Calculated properties

Compound & Space group & Theory & Result & expt. \\
\hline
Ca₂Sc₄Sb₃O₂ & I4/mmm & DFT (r2SCAN) & density 4.65 g/cm³ & - \\
Ba3SrSn2RuO10 & Cmmm & DFT (r2SCAN) & density 6.77 g/cm³; energy above competing phases 31 meV/atom; cohesive energy 5.27 eV/atom; states at Fermi level 0.13 per eV per atom & - \\
BaPtSi₃ & I4mm & DFT (r2SCAN) & density 7.019 g/cm³; mean distance to the nearest neighbour 2.653 Å; lattice constant a 4.428 Å; lattice constant c 10.05 Å; mean distance from the Si site to its first shell of neighbours 2.539 Å & a = 4.408, c = 10.017 Å (single crystal, single-crystal X-ray diffraction) \\
Ta₂FeB₂ & P4/mbm & DFT (r2SCAN) & density 12.96 g/cm³; energy above competing phases -10 meV/atom; cohesive energy 7.31 eV/atom; states at Fermi level 0.33 per eV per atom & - \\